When hexagonal aluminum carbide (Al<sub>2</sub>C) (No. 194) (pH: 7) is calculated with a Pourbaix diagram (r2SCAN, with tabulated energies of ions and oxides), the aqueous decomposition free energy ΔG<sub>pbx</sub> at 1.23 V and pH 7 is 6.89 eV atom⁻¹ and the fraction of non-O, non-H atoms dissolved or released as gas at pH 7 and 1.23 V is 33 %.